Laboratory data

In the laboratory, CuN2O6 (Pmn21, Z = 4, diffraction) shows a cell volume V of 465 Å³.
According to lab measurements, C10H7ClN4 (P-1, Z = 2, 293 K, diffraction) has a cell volume V of 497.6 Å³.
According to lab measurements, K2NaCoC6N6 (P21/c, 32 atoms per cell, 296 K, diffraction) has a cell volume V of 546.3 Å³.
According to lab measurements, WN (hexagonal, WC type (Bh), P-6m2, 2 atoms per cell, possibly oxygen-containing) has a cell volume V of 20.48 Å³.